Compound, Space group, System, Functional, Remark, Result, expt.
rutile GeO2, P42/mnm, F on O's site next to a vacancy of Ge, HSE06, the host may rearrange around F_O–v_Ge(0); F_O–v_Ge can rearrange into a lower defect, defect magnetic moment μ in the q = 0 state 1 Bohr magnetons, -
palmierite-type barium orthovanadate, -, -, HSE06+BSE, -, lowest direct exciton binding energy 1.957 eV; lowest dipole-allowed exciton energy 4.126 eV; index of refraction n at a wavelength of 589 nm accounting for electron-hole attraction 1.994, -
orthorhombic K2Hg3Sn2S8, No. 41, -, r2SCAN+rVV10 shifted to the HSE06 gap, -, long-wavelength index of refraction 2.31; electronic dielectric constant 5.32; refractive index n (λ = 589 nm) 2.45; long-wavelength refractive-index anisotropy 0.252; birefringence value (Δn) at λ = 589 nm 0.289; optical absorption edge at 1 μm⁻¹ (direct transitions only) 3.05 eV, -
orthorhombic Rb2HfS3, No. 63, -, r2SCAN+SOC, -, Eg (r2SCAN+SOC) 2.26 eV, -
monoclinic manganous ferrite (MnFe2O4), No. 7, -, r2SCAN+U, -, crystal density 3.84 g cm⁻³; energy above the lowest-energy combination of other phases 133 meV per atom, "MnFe2O4 (spinel, Fd-3m): density = 5 g/cm³ (293 K)"
rhombohedral Rb3Ce3NpS8, No. 166, -, r2SCAN+rVV10, -, electron DOS effective mass 9.3 m_0; Nc at 300 K 7.1e+20 per cm³; spacing of the two lowest conduction bands in the spin channel of the CBM 0.00 eV; energy of the opposite-spin conduction band minimum above the CBM 0.77 eV; mh* (DOS) 21 m_0; Nv at 300 K 2.3e+21 per cm³, -
Y2NiRh, P4/mmm, -, r²SCAN, -, L* value 71; CIE 1976 a* coordinate 9; yellowness (b*) 3; metric chroma C*ab 9, -
chalcopyrite cadmium tin diarsenide, -, -1% biaxial strain parallel to (100), r²SCAN, -, lowest q = 0 optical phonon frequency ν_opt (minus sign if imaginary) 42.93 cm^-1, -
Sc3Co2, P-3m1, -, r²SCAN, -, ε2 at 0.5 eV excluding the intraband (Drude) term 60; ε2 at 0.75 eV excluding the intraband (Drude) term 46; ε2 at 1 eV excluding the intraband (Drude) term 29; ε2 at 1.25 eV excluding the intraband (Drude) term 24; ε2 at 1.5 eV excluding the intraband (Drude) term 21; ε2 at 2 eV excluding the intraband (Drude) term 21, -
tetragonal TiAl(101) on top of orthorhombic BaPdS2(110), -, -, r2SCAN+rVV10, -, minimum atom–atom distance between film and substrate 2.33 angstrom; interface dipole (ID) 1.35 eV, -
monoclinic Mg2HgO3, No. 15, -, PET-OMat-S+D3(BJ) (machine-learned potential), -, K0 136 GPa, -
orthorhombic NiGaAl, No. 62, -, r²SCAN, -, "abs. cross section per particle volume (small sphere in water, 400–700 nm) 18 μm²/μm³; abs. cross section per particle volume (small sphere in water, 700–1350 nm) 6.2 μm²/μm³", -
K3Al2(PO4)3, Pna21, -, HSE06, -, calculated direct band gap 6.29 eV; calculated band gap in the presence of spin-orbit coupling 6.29 eV, -
zinc-blende ZnS, F-43m, "temperature: 600, bands: hse06, carriers: electrons, doping: 19", "AMSET without the carriers' screening of phonons (r2SCAN's bands fitted to HSE06's, with spin-orbit coupling)", -, "n-type Seebeck coefficient S (10¹⁹ cm⁻³, 600 K, AMSET) -191 μV K⁻¹; AMSET-calculated power factor (PF) at 600 K, maximised over electron concentration 3.8 μW/(cm K²); AMSET-calculated best-axis power factor (PF) at 600 K, maximized over electron concentration 3.8 μW/(cm K²); AMSET n-type PF_best/PF_worst at 600 K and the optimal doping for the best axis 1.0; zT_max (n-type, 600 K, assumed κ_lat) 0.19", -
orthorhombic Sc3Co, No. 19, -, r²SCAN, -, mean atomic volume 20 Å³ per atom, -
BaPb3, R-3m, "(0001) surface, 22.9 Å film", r²SCAN, -, avg. NN distance rNN 3.371 angstrom; film thickness measured between the outermost atomic centers 20.06 angstrom; min. internuclear distance 3.175 angstrom, -
Ca3AuSn3Bi2, P-62m, -, r2SCAN+rVV10, -, "abs. cross section per particle volume (small sphere in water, 400–700 nm) 14 μm²/μm³; abs. cross section per particle volume (small sphere in water, 700–1350 nm) 7.8 μm²/μm³", -
ThCr2Si2-type TlCo2Se2, -, -, r²SCAN, -, calculated energy band gap 0.1 eV, -
tetragonal Ti8Rh3Pd, No. 123, -, r²SCAN, -, bare Drude plasma energy 3.61 eV; lowest unscreened intraband plasma energy over electric-field directions 2.54 eV; first (lowest) plasmon energy 11.23 eV; total solar absorptance of an opaque surface 39 %; visible light transmission (VLT) through a 10 nm film 15 %; width of the hyperbolic region 0.00 eV, -
triclinic VSi19CN29H10, No. 1, -, r²SCAN, -, G-modulus 93 GPa; elastic modulus 217 GPa, -
monoclinic ordered Cs0.5Rb0.5HS, No. 6, -, AFQMC, -, E_coh 2.990 eV/atom, -
Nb(110) on LaAlO3(11−20) (rhombohedral perovskite structure), -, -, r2SCAN+rVV10, this method failed a lab check: a work of adhesion's change between two substrates, reversible work per unit area to separate the interface into two free surfaces 1.95 J/m²; adhesion energy Wad (capped at twice the metal's surface energy) 1.95 J/m²; contact angle θ 102 °, -
tetragonal BaCu2O2, No. 141, "temperature: 300, bands: hse06, doping: 20", r2SCAN's bands fitted to HSE06's (with spin-orbit coupling), -, signed HSE06+SOC energy gap of the underlying bands (negative = overlap) 2.70 eV, -
cubic SrW4O12, No. 229, -, r2SCAN+U, "One compound that might be among its lowest competing phases, W8O21 (from the Materials Project, space group Pbam, with 116 atoms in its primitive cell), went uncalculated, so the energy above the hull may be too low", E_above_hull 32 meV per atom, -